DFT results

amorphous La32Zr29Mg21Hf18 oxide / r²SCAN+rVV10 (remark: a learned potential made the glass) / mass density: 6.14 g cm⁻³
orthorhombic Cr6ScGe6(100) surface [Amm2, No. 38], top layer a half layer of Ge, then Ge / r2SCAN / vacuum work function: 4.84 eV
rhombohedral Sc8NSe3S3 [R-3m, No. 166] / r2SCAN / density of states at the Fermi level: 0.40 per eV per atom
SrZr3N4 [R-3m] / r2SCAN / daylight transmittance of a 10 nm film: 88 % / width of the hyperbolic region: 0.15 eV / average interband ε₂ between 800 and 2500 nm: 14
SrZn2As2(10-11) [P-3m1]/Sr4P2O(110) [I4/mmm] / r²SCAN+rVV10 / work per unit area to separate the interface into two free surfaces: 0.92 J/m^2 / shortest interfacial contact distance: 2.30 Å / interfacial dipole: 1.87 eV
monoclinic MoCrBaO6 [Cm, No. 8] / PBEsol+DMFT / max. long-lived d moment (PM state): 1.834 Bohr magnetons / maximum instantaneous local moment of a d shell: 2.258 Bohr magnetons
tetragonal scheelite NbLuO4, niobium-on-lutetium antisite defect (Nb_{Lu}), at the defect's most favorable μ limit / r²SCAN with HSE06 band edges (remark: further charges may be stable) / defect formation energy ΔHD,q (q = +2, EF = EV): -6.22 eV
C15H18N4O2 [P-1] / r²SCAN+rVV10 / effective mass of electrons: 8.60 mₑ
CaMg2CdO4 [Cmmm] / r2SCAN / ε∞ (isotropic average): 3.700 / direction-averaged n(0): 1.924
orthorhombic Cs6H4S [Cmcm, No. 63] / r²SCAN+rVV10 / mean Bader charge on cesium atoms: 0.75 e / mean Bader charge on hydrogen atoms: -0.76 e / mean Bader charge on sulfur atoms: -1.47 e
hexagonal ordered Cs0.5Li0.5NH2 [P6222, No. 180], hole transport / HSE06 with spin–orbit coupling (remark: The holes are so heavy that they may hop rather than move in bands, which the calculation assumes) / thermopower at 900 K for a doping level of 1e+18 cm⁻³: 806 μV/K / thermopower at 900 K for a doping level of 1e+19 cm⁻³: 608 μV/K / thermopower at 900 K for a doping level of 1e+20 cm⁻³: 409 μV/K / thermopower at 900 K for a doping level of 1e+21 cm⁻³: 207 μV/K
triclinic IrSrF6 [P-1, No. 2] / r2SCAN / theoretical Eg: 0.56 eV
Y4Si2O7S3 [I41/amd], holes / r²SCAN with spin–orbit coupling (remark: The holes are so heavy that they may hop rather than move in bands, which the calculation assumes) / thermopower at 600 K for a doping level of 1e+18 cm⁻³: 743 μV/K / thermopower at 600 K for a doping level of 1e+19 cm⁻³: 545 μV/K / thermopower at 600 K for a doping level of 1e+20 cm⁻³: 347 μV/K / thermopower at 600 K for a doping level of 1e+21 cm⁻³: 158 μV/K
NaNiFeF6 [P-31c] / r²SCAN+U shifted to the HSE06 gap / n(E ⊥ c) at 589 nm: 1.53 / refractive index at 589 nm for light polarized along c: 1.48
Sc2ZrN2 [Immm], neutral N vacancy, N-rich / r2SCAN / formation energy E_f: 4.70 eV
RhTe on Ge(001) / r²SCAN with HSE06 band edges (remark: this method failed its lab check) / ΦBn: 0.65 eV / ΦBp: 0.00 eV
tetragonal RhRuMoW [P4/mmm, No. 123], 2:2 superlattice / TM (remark: doubtful: it includes the strain energy of another functional's geometry) / E_f: -0.05 eV/atom
tetragonal BaLi2GeTe4 [I-42m, No. 121] / r²SCAN+rVV10 / absolute value of eQV_zz/h at the barium nucleus: 8.35 MHz / max. NQR freq. (Ba): 4.17 MHz / main component Vzz of the EFG tensor at Ge: 0.67 ×10²¹ V/m² / asymmetry parameter η of the Ge EFG tensor: 0.00 / absolute value of eQV_zz/h at the germanium nucleus: 3.17 MHz / max. NQR freq. (Ge): 0.529 MHz
AuZnGa4 [P222] / r2SCAN / Au 5d PDOS at EF (states/eV/Au atom): 0.10 / Zn 3d PDOS at EF (states/eV/Zn atom): 0.011 / Ga 4s PDOS at EF (states/eV/Ga atom): 0.093 / Ga 4p PDOS at EF (states/eV/Ga atom): 0.29
Cs4K2BiP [P-6m2] / r²SCAN+rVV10 / me* (∥ ab): 0.20 mₑ / c-axis electron effective mass: 0.19 mₑ
hexagonal AlV4C2As [P-6m2, No. 187] / r2SCAN / worst-axis ρ0λ: 71.2 ×10⁻¹⁶ Ω m²
tetragonal AlCoCuO4 [P41, No. 76] / r²SCAN+U / Bader volume averaged over Cu sites: 10.5 Å3 / Bader volume averaged over Co sites: 7.3 Å3 / Bader volume averaged over Al sites: 3.2 Å3 / Bader volume averaged over O sites: 11.2 Å3
Ca2BiH [P4/nmm] / r2SCAN / valence-band separation Ev1 − Ev2: 0.27 eV
tetragonal Pd3CoFe2(110) surface [P4/mmm, No. 123], 7.5 Å slab / r2SCAN / vacuum work function: 4.55 eV
CaV2O6 [C2/m] / r2SCAN (remark: without LO-TO splitting) / highest Γ-point phonon frequency: 1002 cm-1 [expt.: highest zone-centre phonon = 958 cm⁻¹ (powder, Raman spectroscopy)]
orthorhombic Nb2SrO6 [Pbcn, No. 60] / HSE06 / net magnetic moment μ: 0.00 Bohr magnetons per atom
monoclinic ordered GeSe0.5S0.5 [P21/m, No. 11] / TASK / theoretical min. direct gap minus Eg (TASK mGGA): 0.00 eV
orthorhombic CoPSe [Pbca, No. 61], substitutional bromine on the selenium site (Br_{Se}), at the defect's most favorable μ limit / r²SCAN with HSE06 band edges (remark: further charges may be stable) / defect formation energy with EF halfway between the VBM and CBM: 1.75 eV
rhombohedral Zr4SiN5 [R-3m, No. 166] / PBEsol / E_f: -1.50 eV/atom
orthorhombic TaCuK2Se4 [Fddd, No. 70], absolute temperature 300 K / r²SCAN+rVV10 / frequency ω at which the normalized cumulative κL reaches 50%: 30 cm-1 / frequency ω at which the normalized cumulative κL reaches 90%: 72 cm-1
amorphous In17Te75Se8 / r²SCAN+rVV10 (remark: a learned potential made the glass) / static dielectric constant ε0: 39.1
tetragonal SnBaCs2O4 [I-4, No. 82] / r²SCAN+rVV10 / electron density-of-states effective mass: 0.42 mₑ / effective density of states in the conduction band at room temperature: 6.8e+18 per cm³ / gap to the next-higher conduction band: 2.09 eV / mh*: 3.9 mₑ / density-of-states mass md* for holes: 14 mₑ / NV (300 K): 1.3e+21 per cm³